Q: What does DFT (r2SCAN) give for Sc4AsP2 [R-3m]?
A: The computed band gap is 0.00 eV.

Q: What does DFT (r2SCAN) give for Rb<sub>2</sub>LiScCl<sub>6</sub> [Fm-3m]?
A: The computed band gap is 4.23 eV.

Task: estimate the hybrid DFT (HSE06) result for Lu<sub>3</sub>TlAs<sub>2</sub>S<sub>2</sub> [R-3m].
Answer: computed band gap 0.59 eV

Q: What does PBE0 give for c-BP?
A: The computed band gap is 2.75 eV.
Experiment gives BP (F-43m) a band gap of 2.0 eV (300 K).

Q: What does DFT-LDA give for rutile SnO<sub>2</sub> [P4<sub>2</sub>/mnm] (at 1.5 GPa)?
A: The computed band gap is 1.20 eV.
In experiments on SnO2 (rutile, P42/mnm) at ambient pressure, the band gap is 3.7 eV.

Q: What does hybrid DFT (HSE06) give for PbBi<sub>2</sub>S<sub>4</sub> [R-3m]?
A: The computed band gap is 1.53 eV.

Task: estimate the hybrid DFT (HSE06) result for La<sub>2</sub>MgS<sub>4</sub> [Pnma].
Answer: computed band gap 3.73 eV

Q: What does DFT (r2SCAN) give for CaThF<sub>6</sub> [Pmma]?
A: The computed band gap is 6.93 eV.